Calculated properties

GGA-PBE predicts that hcp Co (space group P63/mmc) has a longitudinal sound velocity of 6.27 km/s, a S-wave velocity VS of 3.41 km/s and a θD of 509 K. Experiment gives it a longitudinal speed of sound of 5.73 km/s (polycrystal), a transverse speed of sound of 3037 m/s (hcp, polycrystal) and a Debye temperature of 445 K (calorimetric, low-temperature limit).